Simulation summary

With r²SCAN+rVV10, we obtain for a-Ga0.78Sn0.22O1.61 (remark: a learned potential made the glass) a density of 5.61 g/cm³.
Calculations on Ba 3d5/2 in tetragonal CoBiBa2O6 (I4/mmm, #139) with r²SCAN+U yield a binding energy from the valence band top of 776.95 eV.
Calculations on monoclinic ordered Cs0.25Rb0.75I2 (Cm, #8) with GGA-PBEsol yield a lowest optical phonon at the zone centre (negative if imaginary) of 14.86 cm⁻¹.
Calculations on In4Bi (P-3m1) (+1.6% uniaxial strain along [1-100], other dimensions held) with MACE-MPA-0 (machine-learned potential) yield a lowest optical phonon at the zone centre (negative if imaginary) of 12.94 cm⁻¹.
Calculations on hexagonal YSi2(10-10) on top of orthorhombic MgB7(010) with r²SCAN+rVV10 with HSE06 band edges (remark: this method failed a lab check: a barrier's change between two metals on one substrate) yield an electron barrier of 1.07 eV and a hole barrier of 1.08 eV.
With HSE, we obtain for monoclinic MnB2F8 (C2/m, #12) a theoretical band gap of 7.27 eV.
Calculations on tetragonal Ca2Cs3I2Br5 (I4/mmm, #139) with r²SCAN+rVV10 yield a nearest neighbours (Ca–Br) of 2.83 Å, a nearest neighbours (Ca–I) of 3.09 Å, a nearest neighbours (Cs–I) of 3.81 Å and a nearest neighbours (Cs–Br) of 3.82 Å.
Calculations on the (100) tetragonal Pt2SmSi2 surface (P4/nmm, #129) (terminated by Pt2SmSi2 over Pt2SmSi2) with r²SCAN yield a tensile surface stress averaged over directions of 2.6 N/m.
Calculations on monoclinic BaSnO6H6 (P21/c, #14) with r²SCAN yield an elastic constant (C44) of 28.3 GPa, an elastic constant (C55) of 21.3 GPa, an elastic constant (C66) of 25.1 GPa, an elastic constant (C15) of -0.8 GPa, an elastic constant (C25) of 0.9 GPa and an elastic constant (C35) of 8.1 GPa.
With v2-sregTM, we obtain for trigonal Hf3S2Se2Te2 (P3m1, #156) (+3.6% shear, axes [1-100] and [0001]) a density of states within about 0.2 eV of the Fermi level of 0.197 states/eV per atom.
Calculations on Mg6ZnGa5 (Cmmm) with r²SCAN yield an absorption of a small sphere in water (400 to 700 nm) of 8.5 μm²/μm³ and an absorption of a small sphere in water (700 to 1350 nm) of 1.9 μm²/μm³.
With r²SCAN+rVV10, we obtain for rhombohedral ZrU3Rb3S8 (R-3m, #166) an energy above hull of 18 meV/atom, a cohesive energy of 5.19 eV/atom, a density of 5.09 g/cm³ and a formation energy with spin-orbit coupling of -1.771 eV/atom.
Calculations on Zr3Ir7Si4 (C2/m) with r²SCAN yield a permittivity at 633 nm (ε1) of 9.4 and a permittivity at 633 nm (ε2) of 21.
With r²SCAN + SOC, we obtain for tetragonal GaPt2Ti2Sb (I-42d, #122) (remark: The undoped crystal's own electrons and holes change the coefficient by 10 μV/K or more up to 10¹⁸ per cm³ at 600 K and up to 10¹⁹ at 900 K, and the second set's often at heavier doping and lower temperature too. Those values hang on the gap, and on giving electrons and holes the same relaxation time. HSE06 gives these bands a gap of 1.34 eV) a undoped Seebeck coefficient with scattering by density of states (600 K) of -423 μV/K and a undoped Seebeck coefficient with scattering by density of states (900 K) of -218 μV/K.
Calculations on ZrTe2 (C2/m) with r²SCAN+rVV10 yield a formation energy of -0.98 eV per atom. In experiments on ZrTe2 (P-3m1), the formation enthalpy is -294.1 kJ/mol (powder, 298.15 K, fluorine combustion calorimetry).
With r²SCAN, we obtain for MgZr6Zn (P4/mmm) a wavelength (dip in reflectance) of 420 nm and a reflectance (dip in reflectance) of 49 %.
Calculations on orthorhombic Cr2ZrCP (Cmcm, #63) with r²SCAN yield a nearest neighbours (Cr–C) of 1.86 Å, a nearest neighbours (Cr–P) of 2.29 Å and a nearest neighbours (Zr–C) of 2.49 Å.
Calculations on La2YBi3 (Immm) with r²SCAN+rVV10 yield an electrons per atom (filled shells, Bi 6p) of 3.8 and a band centre from the Fermi level (filled shells, Bi 6p) of -1.88 eV.
Calculations on a film of hexagonal ScTe(10-10) on tetragonal TlSe(100) with r²SCAN+rVV10 (remark: this method failed a lab check: work of separation) yield a work of separation of 0.803 J/m².
With r²SCAN+U, we obtain for tetragonal K2VO8P2 (P4bm, #100) a mean Bader basin volume (K) of 19.4 Å³, a mean Bader basin volume (V) of 8.2 Å³, a mean Bader basin volume (P) of 3.0 Å³ and a mean Bader basin volume (O) of 16.6 Å³.
Calculations on Mn4Ni15Zn (P4/mmm) with r²SCAN yield a formation energy of -0.18 eV per atom.
With r²SCAN+D3(BJ), we obtain for tetragonal ZrHfGe2O8 (I-4m2, #119) ((100) in-plane biaxial strain of +3%, no out-of-plane cell relaxation) a theoretical smallest direct gap of 4.568 eV.
With r²SCAN, we obtain for CuTi2O2(PO4)2 (P21/c) an electron mass (along c) of 1.6 m_e and an electron mass (along b) of 7.3 m_e.
With r²SCAN, we obtain for GdLuO3 (Pnma) an electron mass (along c) of 37 m_e and an electron mass (along a) of 49 m_e.